Simulation summary

According to PBEsol, quasi-harmonic to first order, at constant pressure, PrOsC2 in Amm2, orthorhombic has a constant-pressure heat capacity at 300 K calculated with PBEsol of 79.2 J/(mol K). At the PET-OMAD-S (machine-learned potential) level, B2 YAu shows an average linear CTE at 300 K of 14.96 ppm/K, a Grüneisen parameter at 300 K of 2.195, a Cp(300 K) of 50.42 J/(mol K) and a S_298.15 of 100.24 J/(mol K). According to PET-OMAD-S (machine-learned potential), CoAsS in P213, cubic has a minimum optical phonon frequency ω_min at the Γ point (imaginary modes negative) of 152.4 cm⁻¹, an average linear CTE at 300 K of 8.374 ppm/K, a Grüneisen parameter at 300 K of 1.423, a Cp(300 K) of 65.73 J/(mol K) and a S_298.15 of 66.87 J/(mol K). When CoAsS (Pca21) is measured, the heat capacity is 68.7 J/(mol K) (283 to 373 K, mean over range). According to PBEsol, harmonic, PrAg2In in Fm-3m, cubic has a vibrational entropy at 298 K (PBEsol) of 191.2 J/(mol K), a minimum phonon wavenumber over wave vectors that double the unit cell (DFT-PBEsol, negative when imaginary) of 11 cm⁻¹, a highest zone-centre vibrational frequency in PBEsol neglecting LO–TO splitting of 141 cm⁻¹, an average phonon frequency (PBEsol) of 92 cm⁻¹, an E_ZPE from PBEsol phonons of 17.2 meV/atom and an upper bound over lower bound of the lowest phononic bandgap from DFT-PBEsol (taken as 1 without a gap) of 1.12. According to a learned potential, harmonic, at constant volume, on a structure that the potential relaxed and DFT didn't, Ba2LaI2Br5 in P21/m has a harmonic heat capacity at 298 K by a learned potential of 245 J/(mol K). According to PBEsol, In3P2As in P3m1, trigonal has a minimum optical phonon frequency ω_min at the Γ point (imaginary modes negative) of 42.97 cm⁻¹, an average linear CTE at 300 K of 4.416 ppm/K, a linear thermal expansion coefficient perpendicular to the c axis at 300 K of 4.293 ppm/K, a linear expansion coefficient α∥c at 300 K of 4.661 ppm/K, a Grüneisen parameter at 300 K of 0.571 and a Cp(300 K) of 138.54 J/(mol K). At the PBEsol level, LaBi3 in Pm-3m shows a minimum optical phonon frequency ω_min at the Γ point (imaginary modes negative) of 74.38 cm⁻¹, an average linear CTE at 300 K of 18.58 ppm/K, a Grüneisen parameter at 300 K of 2.386, a Cp(300 K) of 104.48 J/(mol K) and a S_298.15 of 223.48 J/(mol K). According to PBEsol, w-BN in P63mc, hexagonal (under 8 GPa pressure) has a S_298.15 of 6.556 J/(mol K). In experiments on BN (phase not stated) at ambient pressure, the standard entropy is 14.32 J/(mol K) (298 K). According to PBEsol+DMFT at 600 K with a fixed double counting, LiCo4Se4 in Pmm2, orthorhombic (double counting: fixed, kelvin: 600) has a magnetic-ion character at the poorer band edge in DMFT, set to 0 if gapless or if a wide band determines the gap of 0.0 % and an electronic heat capacity coefficient by DMFT of 81.9 mJ/(mol K²). At the PBEsol, harmonic, at constant volume level, cubic perovskite CsCaF3 in Pm-3m shows a PBEsol harmonic phonon heat capacity CV at 298 K of 114.5 J/(mol K). At the harmonic phonons (r2SCAN+U, with PBE+U's Born charges) level, Li2NiF4 in Pbam, orthorhombic shows a vibrational entropy at 298 K (r2SCAN+U) of 144.9 J/(mol K), a lowest phonon frequency at cell-doubling wave vectors (r2SCAN+U, negative if imaginary) of 45 cm⁻¹, a ratio of upper to lower edge of the lowest phonon band gap (r2SCAN+U, 1 if no gap) of 1, a highest zone-centre mode frequency from r²SCAN+U, neglecting LO–TO splitting of 584 cm⁻¹, a wavenumber of the largest imaginary mode at the r²SCAN+U level (written as negative, 0 if absent) of 0 cm⁻¹ and a lowest optical phonon frequency at Γ from r2SCAN+U (negative if imaginary) of 56 cm⁻¹. According to PBEsol, B2 MgAg (under 10 GPa pressure) has an average linear CTE at 300 K of 12.31 ppm/K, a Grüneisen parameter at 300 K of 1.779, a Cp(300 K) of 47.46 J/(mol K) and a S_298.15 of 66.36 J/(mol K). In experiments on MgAg (Pm-3m) at ambient pressure, the heat capacity is 48.8 J/(mol K) (290 to 373 K). In experiments on MgAg (Pm-3m) at ambient pressure, the linear thermal expansion coefficient is 21 10⁻⁶/K (293 K). At the self-consistent phonons (a learned potential corrected by r2SCAN, on DFT's structure as the potential relaxed it when warm) level, Ca3SbN in P63/mmc (temperature: 300) shows a vibrational entropy at 300 K from SCPH with an r2SCAN-corrected machine-learning potential of 150.5 J/(mol K) and a lowest temperature of dynamical stability from SCPH with an r2SCAN-corrected MLIP of 0.0 K. At the PBEsol level, Ge (under 6 GPa pressure) shows an average linear CTE at 300 K of 3.278 ppm/K, a Grüneisen parameter at 300 K of 0.524, a Cp(300 K) of 22.84 J/(mol K) and a S_298.15 of 31.28 J/(mol K). Experiment gives Ge (Fd-3m) at ambient pressure a linear thermal expansion coefficient of 5.7 10⁻⁶/K (300 K) and a heat capacity of 23.222 J/(mol K) (298 K). Experiment gives Ge (cubic, Fd-3m) at ambient pressure a standard entropy of 31.1 J/(mol K) (298 K). Experiment gives Ge (diamond, Fd-3m) at ambient pressure a Grüneisen parameter of 0.77. According to PBEsol, harmonic, Cs2CaThO4 in Pnnm, orthorhombic (element: Th) has an upper bound over lower bound of the lowest phononic bandgap from DFT-PBEsol (taken as 1 without a gap) of 1, an E_ZPE from PBEsol phonons of 39.2 meV/atom, a vibrational entropy at 298 K (PBEsol) of 249.6 J/(mol K), a PBEsol harmonic phonon heat capacity CV at 298 K of 179.2 J/(mol K), an average Th vibrational frequency (PBEsol) of 125 cm⁻¹ and a one-dimensional root mean square displacement of thorium atoms at 298 K (PBEsol) of 0.072 Å. At the PET-OMAD-S (machine-learned potential) level, half-Heusler MgCuSb in F-43m, cubic shows a minimum optical phonon frequency ω_min at the Γ point (imaginary modes negative) of 159.7 cm⁻¹, an average linear CTE at 300 K of 17.56 ppm/K, a Grüneisen parameter at 300 K of 1.785, a Cp(300 K) of 72.96 J/(mol K) and a S_298.15 of 103.86 J/(mol K). At the PBEsol level, ZrTiO4 in I41/amd, tetragonal shows a minimum optical phonon frequency ω_min at the Γ point (imaginary modes negative) of 103.2 cm⁻¹, an average linear CTE at 300 K of 2.848 ppm/K, a Grüneisen parameter at 300 K of 0.667, a Cp(300 K) of 113.10 J/(mol K) and a S_298.15 of 115.92 J/(mol K). In experiments on ZrTiO4 (Pbcn), the linear thermal expansion coefficient is 7.37 10⁻⁶/K (298 to 773 K), the heat capacity is 114 J/(mol K) (298 K) and the standard entropy is 116.7 J/(mol K) (298 K). At the r2SCAN, harmonic level, LiZnP in F-43m, cubic shows a r2SCAN ratio of the top to the bottom of the first phonon gap (1 if gapless) of 1.37, a ZPVE (r²SCAN) of 47.7 meV/atom and a vibrational contribution to the entropy at 298 K using the r²SCAN functional of 73.2 J/(mol K). At the PBE level, RbKMg2F6 in Fm-3m, cubic shows a mean clamped-ion dielectric constant of 2.127, an average linear CTE at 300 K of 20.42 ppm/K, a Grüneisen parameter at 300 K of 1.506, a Cp(300 K) of 226.5 J/(mol K), a S_298.15 of 260.1 J/(mol K) and a long-wavelength index of refraction (isotropic average) of 1.458. At the r2SCAN+rVV10, harmonic level, Nb2O5 in C2/m, monoclinic shows a r2SCAN ratio of the top to the bottom of the first phonon gap (1 if gapless) of 1, a ZPVE (r²SCAN) of 71.8 meV/atom and a vibrational contribution to the entropy at 298 K using the r²SCAN functional of 130.2 J/(mol K). Experiment gives Nb2O5 (high-temperature form, P2/m) a standard entropy of 137.2 J/(mol K). According to PET-OMAD-S (machine-learned potential), MgSiO3 ilmenite (under 9 GPa pressure) has a S_298.15 of 51.10 J/(mol K). In the lab, MgSiO3 (R-3) at ambient pressure shows a standard entropy of 53.7 J/(mol K) (298.15 K, thermal relaxation calorimetry). According to PBEsol, quasi-harmonic to first order, at constant pressure, with the electrons' part, if any, Sr3CaTl12 in Im-3m has a constant-pressure heat capacity at 300 K calculated with PBEsol of 426 J/(mol K). At the PET-OMAD-S (machine-learned potential) level, cubic ZrOS shows a minimum optical phonon frequency ω_min at the Γ point (imaginary modes negative) of 132.1 cm⁻¹, an average linear CTE at 300 K of 5.210 ppm/K, a Grüneisen parameter at 300 K of 0.951, a Cp(300 K) of 62.40 J/(mol K) and a S_298.15 of 65.10 J/(mol K). According to a learned potential, quasi-harmonic to first order, at constant pressure, on a structure that the potential relaxed and DFT didn't, La4Pt3 in I-43d, cubic has a constant-pressure heat capacity at 300 K from a machine-learning potential of 174.3 J/(mol K).